* YF₃ (010)/In₄Te₃ (010) interface: r2SCAN+rVV10 with HSE06 band edges valence band discontinuity ΔEv (positive if higher in YF₃) -6.23 eV, conduction band discontinuity ΔEc (positive if higher in YF₃) 3.62 eV
* Al₂Te₅ (space group I4/m): r2SCAN+rVV10 and r2SCAN frequency ω of the strongest infrared-active mode 294 cm-1, infrared intensity IIR of the strongest IR-active phonon 1231 km/mol, total intensity of the IR-active modes 2871 km/mol, maximum polar LO phonon wavenumber 335 cm-1
* CaMg₃Cu (space group Cmmm): r²SCAN energy width ΔE of the hyperbolic window 0.00 eV, average imaginary part of the interband relative permittivity (800–2500 nm) 41
* Ca2YRuO6 (space group Pc): r²SCAN Y-site Vzz -9.70 ×10²¹ V/m², EFG asymmetry (Y) 0.89, Ru-site Vzz -2.81 ×10²¹ V/m², EFG asymmetry (Ru) 0.43, absolute value of the nuclear quadrupole coupling constant of ruthenium 31.2 MHz, highest-frequency Ru NQR line 9.05 MHz
* double perovskite Sr₂DyRuO₆: r²SCAN mean Sr on-site force constant 98 N/m, mean Dy on-site force constant 265 N/m, mean Ru on-site force constant 559 N/m, mean O on-site force constant 175 N/m
* CsYTiSe4 (space group P21/m): r2SCAN+rVV10 hole eff. mass (b direction) 0.47 m₀, mh* (8° from a) 3.6 m₀, hole effective mass mh* at 8° from the (001) normal 15 m₀
* Y₂Nb₃Si₄ (space group P2₁/c): r²SCAN interband contribution to ε2 at 3 eV 14, interband contribution to ε2 at 5 eV 10
* CsTmS₂ (space group R-3m): r2SCAN+rVV10 atomic volume 27.6 Å^3/atom
* CeNi₉Ge₄ (space group I4/mcm): r²SCAN Ce 5d PDOS at EF (states/eV/Ce atom) 0.70, Ce 4f PDOS at EF (states/eV/Ce atom) 1.11, Ni 3d PDOS at EF (states/eV/Ni atom) 0.84, Ge 4s PDOS at EF (states/eV/Ge atom) 0.055, Ge 4p PDOS at EF (states/eV/Ge atom) 0.43
* dichromium carbide (Cr₂C) (space group Pnnm), (101) surface, Cr termination above C: r²SCAN WF 4.20 eV
* InGaAlP₃ (space group P2₁), neutral V(P) center (next to 1 Al, 2 Ga and 1 In), 24-atom cell, from the pure elements: MACE-MPA-0+D3(BJ) (machine-learned potential) formation enthalpy 2.70 eV
* BaAg5 (space group F-43m): r²SCAN Ba-site Vzz 0.00 ×10²¹ V/m²
* ScRh₂Si (space group Cmcm): r²SCAN lightness (L*) 74, CIELAB a* 0.00, CIE b* 6, C* value in CIELAB color space 6
* Pt₅Sn (space group R32): r²SCAN average Pt Bader charge -0.25 e, average Sn Bader charge 1.24 e
* Sc₃IrAl₃Ge₂ (space group P-62m): r²SCAN plasma energy ħω_p 2.77 eV, RMS Fermi velocity 4.33 ×10⁵ m/s, bulk resistivity × electron mean free path 28.9 ×10⁻¹⁶ Ω m², smallest principal plasma frequency 2.64 eV, Drude plasma energy (maximum over directions) 3.03 eV, ρλ product along the best axis 21.0 ×10⁻¹⁶ Ω m²
* lithium cadmium borate (LiCdBO₃) (space group P-1), at 600 K: r²SCAN phonon thermal conductivity (κph) 2.9 W m-1 K-1, κL (isotopically pure) 3.0 W m-1 K-1, κL at 100 nm grain size 2.1 W m-1 K-1, lattice thermal diffusivity 0.88 mm²/s, isochoric volumetric heat capacity 3.27 MJ/(m³ K), anharmonic linewidth/frequency (heat-capacity-weighted, %) 6.0
* CdInPS (space group R3m): r²SCAN atomic volume 25.6 Å^3/atom
* SrMg₃Ag₂ (space group P6/mmm): PET-OMat-S (machine-learned potential) frequency of the lowest Γ-point optical mode (negative values denote imaginary frequencies) 64.27 cm-1
* SrReO4 (space group I41/a), (001) surface: r²SCAN surface ionization potential 4.03 eV
* Al2GeO4F2 (space group Pnma), self-trapped hole: r²SCAN EST 0.92 eV, level position above the VBM 2.44 eV, lattice deformation energy 1.52 eV, migration barrier 0.41 eV
* cubic BAs (space group F-43m), As on B's site next to Si on B's site: HSE06 binding energy for As(B)[+2] + Si(B)[+1] ⇌ (As(B)-Si(B))[+3] (energy cost of separating the pair) -0.90 eV, binding energy for As(B)[+1] + Si(B)[+1] ⇌ (As(B)-Si(B))[+2] (energy cost of separating the pair) -0.49 eV, binding energy for As(B)[0] + Si(B)[+1] ⇌ (As(B)-Si(B))[+1] (energy cost of separating the pair) -0.04 eV, binding energy for As(B)[0] + Si(B)[+1] + e⁻ ⇌ (As(B)-Si(B))[0] (energy cost of separating the pair) 0.36 eV, binding energy for As(B)[0] + Si(B)[+1] + 2 e⁻ ⇌ (As(B)-Si(B))[−1] (energy cost of separating the pair) 0.60 eV
* spinel Er₂MgSe₄, Zr(Er) center: r2SCAN+rVV10 with HSE06 band edges (remark: further charges may be stable) unpaired electron count excluding 4f shells at charge +1 0.00, unpaired electron count excluding 4f shells at charge 0 1
* TiCu₄ZnGa₂ (space group P4/mmm): r²SCAN Ti 3d PDOS at EF (states/eV/Ti atom) 1.30, Cu 3d PDOS at EF (states/eV/Cu atom) 0.092, Zn 3d PDOS at EF (states/eV/Zn atom) 0.007, Ga 4s PDOS at EF (states/eV/Ga atom) 0.028, Ga 4p PDOS at EF (states/eV/Ga atom) 0.21
* cubic zirconium tungstate (space group P2₁3): MS2 atomic volume 17.8 Å^3/atom [experimental value: volume = 17.44 Å³/atom (diffraction)]